Computed values

HfVSn [I4/mmm] / r2SCAN+D3(BJ)-ATM+SOC / near-Fermi-level density of states (DOS, window half-width ≈ 0.4 eV): 0.605 states/eV per atom
CuSeO3 [C2/m, no. 12] / r2SCAN+U+rVV10 / net magnetization: 0.00 μB/atom [experiment: CuSeO3 (Pnma): saturation moment per atom = 0.14 μB (powder, magnetometry)]
CaY6Bi2MgSe6 [Fm-3m], (100) surface / r2SCAN+rVV10 / surface formation energy: 0.55 J/m2
Y2Ir2Zn [C2/c, no. 15] / r²SCAN / average imaginary part of the interband relative permittivity (800–2500 nm): 32
PoO2 [P42/mmc, no. 131] / r²SCAN / formation energy per atom: -0.66 eV atom⁻¹ [experiment: PoO2 (Fm-3m): formation enthalpy = -60 kcal/mol (298 K)]
MnAl [P4/nmm, no. 129] / r²SCAN / formation energy per atom: -0.15 eV atom⁻¹ [experiment: MnAl (phase not stated): formation enthalpy = -43.4 kJ/mol, or -0.225 eV/atom]
berndtite (SnS2) [P-3m1, no. 164], at 600 K / r2SCAN+rVV10 / phonon frequency at which cumulative κ_lat reaches 50% of the total: 56 cm-1 / phonon frequency at which cumulative κ_lat reaches 90% of the total: 139 cm-1
Ag2GeF6 [P21/c, no. 14] / r²SCAN / valence-band hole effective mass at an angle of 8° to the reciprocal axis c*: 6.0 m_e / hole effective mass along [010]: 14 m_e / m* of holes at 8° from the a-axis: 40 m_e
PbInSeI [R3m, no. 160] / r2SCAN+rVV10 / calculated bandgap: 0.54 eV
CsBi2F7 [Cmmm], +1.5% uniaxial strain along [001] / r²SCAN / lowest Γ-point phonon frequency excluding acoustic modes (imaginary reported as negative): -103.1 cm-1
La3Ir2Ge7 [Cmmm, no. 65] / r²SCAN / L* value: 78 / CIELAB a*: -3 / CIE b*: 2 / C* value in CIELAB color space: 4
AgMgInF6 [P42nm, no. 102] / r²SCAN / max. EO coefficient r_ij: 0.26 pm/V / maximum electro-optic figure of merit n³r: 0.96 pm/V / maximum n³r/ε with ε along the applied field: 0.17 pm/V